Simulation summary

| crystal | space group | system | method | remark | result | observed |
|---|---|---|---|---|---|---|
| xenotime-type dysprosium arsenate | - | (100)-oriented surface | G₀W₀@r2SCAN, with the vacuum from r2SCAN | 4f levels left out | surface quasiparticle ionisation energy (IE) from G_0W_0 9.82 eV; surface G0W0 electron affinity 2.64 eV | - |
| CaGaAs | Cmcm | - | r2SCAN | - | principal EFG component Vzz at the Ca site 0.92 ×10²¹ V/m²; Ca-site field-gradient asymmetry parameter 0.33; unsigned quadrupole coupling constant (QCC) of Ca 0.904 MHz; highest Ca NQR frequency 0.192 MHz; principal EFG component Vzz at the Ga site 8.18 ×10²¹ V/m²; Ga-site field-gradient asymmetry parameter 0.89 | - |
| europium(II) molybdate | I4₁/a | at 300 K | r2SCAN | - | 3rd-order/2nd-order force ratio in percent for thermal displacements with classical statistics 17; percent 4-phonon contribution to τ⁻¹ of heat-carrying phonons 4; percentage of κ_lat carried by phonon coherences 8 | - |
| Ta₂Nb₂In | C2/m | - | r2SCAN | - | shear modulus 60.3 GPa; modulus of elasticity 161 GPa; Poisson's coefficient ν 0.34; ρ 11.7 g/cm3; modulus of hydrostatic compression 163 GPa; universal anisotropy 0.85 | - |
| NaCaLaF₆ | P3 | - | r2SCAN | - | convex hull distance ΔE_hull 1 meV per atom; cohesive energy 5.45 eV per atom; ρ 4.40 g/cm3 | - |
| BaSrNp₂O₆ | Cmmm | - | r2SCAN | - | calculated band gap 1.09 eV | - |
| β-silicon nitride-type Si₃N₄ (0001)/Cu (111) interface | - | - | r2SCAN+rVV10 | this method failed its lab check | work of separation W_sep 1.67 J/m²; W_adh (upper limit 2 × metal surface energy) 1.67 J/m²; contact angle (CA) 96 ° | - |
| AgRhS₂ | P2₁/m | (100)-oriented surface | r2SCAN+rVV10 | - | E_surf 0.79 J/m² | - |
| CdPu₂O₈ | C2/m | - | r2SCAN | - | CBM effective mass 4.00 m0 | - |
| rutile TiO2 | P42/mnm | vacancy of O next to a vacancy of Ti | HSE06 | sensitive to the host's soft mode; the host may rearrange around v_O–v_Ti(+1) | defect magnetic moment μ in the q = +1 state 1 μ_B | - |
| Heusler LiAg₂In | Fm-3m | - | r2SCAN | - | mean atomic volume 17.7 Å^3/atom | volume = 17.72 Å³/atom (diffraction) |
| Rb₂PtC₂ | P-3m1 | - | r2SCAN | - | second-order elastic constant C11 39.4 GPa; second-order elastic constant C12 19.3 GPa; second-order elastic constant C13 8.9 GPa; second-order elastic constant C33 319 GPa; second-order elastic constant C44 5.3 GPa; second-order elastic constant C14 -2.9 GPa | - |
| Y3SnC | Pm-3m | - | optB86b-vdW | - | mean atomic volume 22.9 Å^3/atom | - |
| Ag₂HgSnTe₂Se₂ | C2 | - | r2SCAN+rVV10 | - | second-order elastic constant C11 48.6 GPa; second-order elastic constant C12 30.6 GPa; second-order elastic constant C13 25.0 GPa; second-order elastic constant C22 46.7 GPa; second-order elastic constant C23 34.2 GPa; second-order elastic constant C33 54.9 GPa | - |
| Zr₆In₂N | Fm-3m | - | r2SCAN | - | hyperbolic window width ΔE 0.00 eV; C* value in CIELAB colour space 6; L* colour parameter 75.1; CIELAB a* -1; colour coordinate b* -6; lowest plasma energy ħω_p over all polarisations 1.97 eV | - |
| Bi2Ir2O7 | Fd-3m | - | BLYP | doubtful: it includes the strain energy of another functional's geometry | E_f -1.05 eV per atom | - |